DFT results

At the HSE06+BSE level, SrO (space group P63/mmc) shows a binding energy of the first direct exciton of 0.636 eV, a reflectance R at λ = 589 nm of 11.55 % and a RI at 589 nm of 2.030. As measured, SrO (Fm-3m) has a refractive index of 1.871 (at 589 nm).
At the r²SCAN level, hexagonal ScFe3Si2 (space group P6/mmm, hexagonal) shows a DOS at EF of 0.17 per eV per atom.
At the r²SCAN level, hexagonal Y3AuAl3Sn2 (space group P-62m, hexagonal) shows a per-atom electron population of the occupied Y(4d) states of 2.2, a centre of gravity of the occupied Y 4d states with respect to the Fermi energy of -2.52 eV, a per-atom electron population of the occupied Au(5d) states of 9.5, a centre of gravity of the occupied Au 5d states with respect to the Fermi energy of -6.05 eV, a per-atom electron population of the occupied Al(3p) states of 2.3 and a centre of gravity of the occupied Al 3p states with respect to the Fermi energy of -3.66 eV.
According to r2SCAN+rVV10, monoclinic Fe5B2(31-1) (space group C2/c, monoclinic) has an E_surf of 3.02 J m-2.
At the r2SCAN+U level, orthorhombic TaWO4 (space group Cmmm, orthorhombic) shows a formation enthalpy of -2.54 eV/atom.
According to r2SCAN+rVV10 shifted to the HSE06 gap, Sc2O2IBr (space group C2/m) has a direct absorption onset at α = 1 μm⁻¹ of 4.42 eV, a theoretical onset energy in excess of the band gap Eg of 0.68 eV, a direct absorption onset at α = 10 μm⁻¹ of 4.77 eV, an α_direct at λ = 589 nm of 0.00 per μm and a maximum theoretical PV efficiency for a 0.5-micrometer-thick absorber (direct absorption only) of 0.0 %.
According to r²SCAN, orthorhombic Pb3O4 (space group Pbam, orthorhombic) (ε_biax = +1.5% in the (100) plane) has a lowest zone-centre optic mode frequency (negative when imaginary) of 30.82 1/cm, a one-third of the trace of the high-frequency dielectric tensor of 5.878 and a static refractive index n(0) averaged over directions of 2.425. In experiments on unstrained Pb3O4 (P42/mbc), the refractive index is 2.42 (at 671 nm, mineralogical index in lithium light).
According to r2SCAN+rVV10, orthorhombic CrIrTe (space group Cmcm, orthorhombic) has a K0 of 51 GPa.
At the r²SCAN level, the (010) surface of Zr3PbO (space group Cmcm) (ending in half a plane of Pb over 2 Zr) shows a displacement of surface lead atoms away from the middle of the slab of 0.13 angstrom.
At the r2SCAN+U level, a random substitutional alloy of Ni2.167Zn0.833V2O8 (space group Cmce, orthorhombic) shows a mean abs. μ_spin in Ni spheres of 1.68 μB.
According to r2SCAN+rVV10, orthorhombic ScOBr (space group Pnma, orthorhombic) has a K0 of 46 GPa.
According to PET-OMat-S (machine-learned potential), tetragonal Cd2PbSiP4 (space group I-42m, tetragonal) has a V/N of 24.7 Å3/atom.
At the r²SCAN level, tetragonal ZnInAlS4 (space group I-4, tetragonal) (ε_biax = -1.5% in the (100) plane) shows a length of lattice vector c of 10.26 angstrom, a density ρ of 3.554 g/cm3, an average nearest-neighbor distance ⟨dNN⟩ of 2.296 angstrom, a min. Zn–1NN distance of 2.336 angstrom, a longest Zn–neighbour distance in the first coordination sphere of 2.338 angstrom and a (100) out-of-plane strain of 1.586 %.
At the r²SCAN level, O 1s in triclinic Hf3ZrO8 (space group P1, triclinic) (reference: IrO2, in space group 136) shows a binding energy with respect to the top of the valence band of 528.01 eV, a core-level shift (CLS) of -1.99 eV, an initial-state contribution to the core-level shift of -3.60 eV and a final-state contribution to the core-level shift of 1.61 eV.
According to r²SCAN, tetragonal Sr2PbO4 (space group I4/mmm, tetragonal) has a formation enthalpy of -2.22 eV/atom. In experiments on Sr2PbO4 (Pbam), the formation enthalpy is -1565 kJ/mol (powder, 298.15 K, isoperibol solution calorimetry in 6M HCl).
According to r²SCAN, tetragonal Mn8Co(100) (space group I4/mmm, tetragonal) has a work function φ of 3.63 eV.
At the r2SCAN shifted to the HSE06 gap level, monoclinic NaRhSi2O6 (space group C2/c, monoclinic) shows a long-wavelength index of refraction of 1.85, an electronic part of the relative permittivity (εel) of 3.41, a RI at 589 nm of 1.89, an optical anisotropy Δn in the long-wavelength limit of 0.012, a refractive-index anisotropy at 589 nm of 0.015 and a reciprocal dispersive power of 30.
At the r²SCAN level, monoclinic BaSr5SSe3Te2 (space group Cm, monoclinic) (uniaxial [100] strain of -2.4%) shows a lowest zone-centre optic mode frequency (negative when imaginary) of 50.24 1/cm.
At the r²SCAN level, marcasite FeTe2 shows a per-atom electron population of the occupied Fe(3d) states of 7.1, a centroid of the occupied Fe 3d PDOS (E_VBM = 0) of -1.52 eV, a per-atom electron population of the occupied Te(5s) states of 1.8, a centroid of the occupied Te 5s PDOS (E_VBM = 0) of -12.05 eV, a per-atom electron population of the occupied Te(5p) states of 4.1 and a centroid of the occupied Te 5p PDOS (E_VBM = 0) of -3.93 eV.
At the r2SCAN+U level, trigonal BaMnAsO6 (space group P312, trigonal) shows a barium 5d density of states at the Fermi energy per eV per barium atom of 0.014, a manganese 3d density of states at the Fermi energy per eV per manganese atom of 0.21, an arsenic 4s density of states at the Fermi energy per eV per arsenic atom of 0.00, an arsenic 4p density of states at the Fermi energy per eV per arsenic atom of 0.003 and an oxygen 2p density of states at the Fermi energy per eV per oxygen atom of 0.17.
At the PBEsol level, rhombohedral Mg2Zn3Al (space group R-3m, rhombohedral) shows a c33 of 105.7 GPa, a c44 of 21.04 GPa, a free-carrier plasma energy averaged over all directions of 7.048 eV, a bare in-plane plasma frequency ωp,ab of 6.920 eV, an unscreened plasma frequency along c of 7.296 eV and a ⟨ρλ⟩ (orientational average) of 10.11 10⁻¹⁶ Ω m².
At the r2SCAN with HSE06 band edges level, the O_{i} defect in rhombohedral Ba3W2O9 (space group R-3c, rhombohedral) (remark: further charges may be stable) shows a (2+/+) level relative to the valence band maximum of 0.52 eV, a (2+/+) level's depth below the conduction band minimum of 4.49 eV, a (+/0) level relative to the valence band maximum of 1.31 eV and a donor ionization energy (+/0) of 3.70 eV.
According to PET-OMat-S (machine-learned potential), monoclinic Cs2AuGaH6 (space group Cm, monoclinic) (remark: doubtful: it relaxed to a cell whose proportions differ from the given one's by over 8%) has a V/N of 22.0 Å3/atom.
At the r2SCAN+rVV10 with HSE06 band edges level, Pnma GdScO3(110) on R-3m GeSb2Te4(0001) (remark: 4f levels left out) shows a barrier height for holes going from the film to the substrate of -1.75 eV and a barrier height for electrons going from the substrate to the film of 4.31 eV.
According to MS1, hexagonal LuPdSn (space group P-62m, hexagonal) has a density of states within about 0.2 eV of the Fermi energy of 0.330 states/eV per atom.
At the r²SCAN level, Li2CaGeO4 (space group I-42m) (at 600 K) shows a lattice thermal conductivity (κl) along [100] of 4.1 W m-1 K-1, a b-direction phonon thermal conductivity kph of 4.1 W m-1 K-1 and a κL,c of 2.8 W m-1 K-1.
At the r²SCAN level, monoclinic Ag5In2F12 (space group C2/m, monoclinic) shows a magnetic moment per atom of 0.00 μB per atom.
According to PBEsol on HSE06 bands + spin-orbit coupling, tetragonal Sn2GeSi5 (space group P-42m, tetragonal) (uniaxial [110] strain of +4.5%) has a μn (directional avg., T = 300 K) of 8001 cm² V⁻¹ s⁻¹, a μn (∥ stress, 300 K) of 10540 cm² V⁻¹ s⁻¹ and a mean transverse electron mobility (⊥ to the loading axis, 300 K) of 6733 cm² V⁻¹ s⁻¹.
At the r2SCAN+rVV10 level, orthorhombic SrLaAuTe3 (space group Pnma, orthorhombic) shows a shortest Au–Te distance of 2.69 angstrom, a shortest La–Te distance of 3.25 angstrom and a shortest Sr–Te distance of 3.37 angstrom.
At the HSE06 level, tetragonal BaTiN2 (space group P4/nmm, tetragonal) shows a theoretical bandgap energy of 1.72 eV.
At the r2SCAN+rVV10 with HSE06 band edges level, the Ti_{Al} defect in AlSb shows a ZPL (h⁺ capture at q = -1) of 1.04 eV, a Franck-Condon shift dFC for capture of a hole by a center of charge -1 of 0.06 eV, a luminescence band maximum for radiative capture of a hole by the defect with charge -1 of 0.98 eV and a free-to-bound emission linewidth at 300 K (hole capture in charge state -1) of 0.14 eV.
At the r2SCAN+rVV10 level, monoclinic Li2(O2)Br2 (space group C2/m, monoclinic) shows a mean atoms-in-molecules (AIM) basin volume for Li of 3.8 Å^3, a mean atoms-in-molecules (AIM) basin volume for Br of 38.1 Å^3 and a mean atoms-in-molecules (AIM) basin volume for O of 16.2 Å^3.